{"formula": "Cr2O3 (0001)", "sg": "#167", "case": "outermost layer Cr, subsurface 3 O, from the bulk band edges", "xc": "HSE06 hybrid DFT", "surface electron affinity (EA) [eV]": 1.26, "expt.": "Cr2O3 (R-3c): surface electron affinity = 3.93 eV"}
{"formula": "ordered Ge0.1875Si0.8125 (12-1)", "sg": "#1", "case": "outermost layer GeSi7, subsurface Ge2Si6, from the bulk band edges", "xc": "r2SCAN meta-GGA", "surface electron affinity (EA) [eV]": 4.31}
{"formula": "Hf2PtNiSi2 (11-20)", "sg": "#160", "case": "8.3 Å thick film", "xc": "HSE12s", "surface electron affinity (EA) [eV]": 3.76}
{"formula": "SrSmCuS3 (001)", "sg": "#62", "case": "outermost layer half a plane of Sr, subsurface S, from the bulk band edges", "xc": "r2SCAN meta-GGA", "remark": "4f levels left out", "surface electron affinity (EA) [eV]": 1.06}
{"formula": "HfZrO4", "sg": "P-4m2", "case": "(001) surface, ending in O over Zr, from the bulk band edges", "xc": "HSE06 hybrid DFT", "surface electron affinity (EA) [eV]": 2.96}
{"formula": "Y2ScN3 (010)", "sg": "#71", "case": "4.8 Å thick film", "xc": "DFT (PBEsol)", "surface electron affinity (EA) [eV]": 2.53}
{"formula": "AgAlSeS", "sg": "Cc", "case": "(010) surface, ending in AgSe over Al, from the bulk band edges", "xc": "HSE06 hybrid DFT", "surface electron affinity (EA) [eV]": 3.87}
{"formula": "Hf3SSe2Te3", "sg": "#146", "case": "freestanding sheet, 1-layer", "xc": "HSE06+D3(BJ)", "surface electron affinity (EA) [eV]": 4.55}
{"formula": "KCNSe (010)", "sg": "#14", "case": "7.5 Å thick film", "xc": "DFT-LDA", "surface electron affinity (EA) [eV]": 2.12}
{"formula": "half-Heusler ScAuSn", "sg": "F-43m", "case": "(100) surface, ending in half a plane of Au over ScSn, from the bulk band edges", "xc": "HSE06 hybrid DFT", "surface electron affinity (EA) [eV]": 3.74}
{"formula": "CdSe (10-10)", "sg": "#186", "case": "outermost layer half a plane of Cd2Se2, subsurface CdSe, from the bulk band edges", "xc": "r2SCAN+rVV10", "surface electron affinity (EA) [eV]": 5.05, "expt.": "CdSe (wurtzite, P63mc): surface electron affinity = 4.95 eV (300 K)"}
{"formula": "SnGeS3", "sg": "P21/c", "case": "(110) surface, ending in Sn over S, from the bulk band edges", "xc": "r2SCAN+rVV10", "surface electron affinity (EA) [eV]": 3.57}
{"formula": "NiGa2O4 (110)", "sg": "#91", "case": "outermost layer half a plane of Ga, subsurface NiGaO4, from the bulk band edges", "xc": "r2SCAN+U", "surface electron affinity (EA) [eV]": 3.78}
{"formula": "GeAs2", "sg": "#55", "case": "freestanding sheet, 1-layer", "xc": "r2SCAN+D3(BJ)", "surface electron affinity (EA) [eV]": 3.88}
{"formula": "ZnB4O7 (100)", "sg": "#63", "case": "outermost layer O, subsurface B, from the bulk band edges", "xc": "r2SCAN meta-GGA", "surface electron affinity (EA) [eV]": 3.55}
{"formula": "rocksalt SrTe (110)", "sg": "#225", "case": "outermost layer half a plane of SrTe, subsurface SrTe, from the bulk band edges", "xc": "r2SCAN+rVV10", "surface electron affinity (EA) [eV]": 2.65, "expt.": "SrTe (Fm-3m): surface electron affinity = 2.4 eV (temperature dependence of conductivity and thermionic emission)"}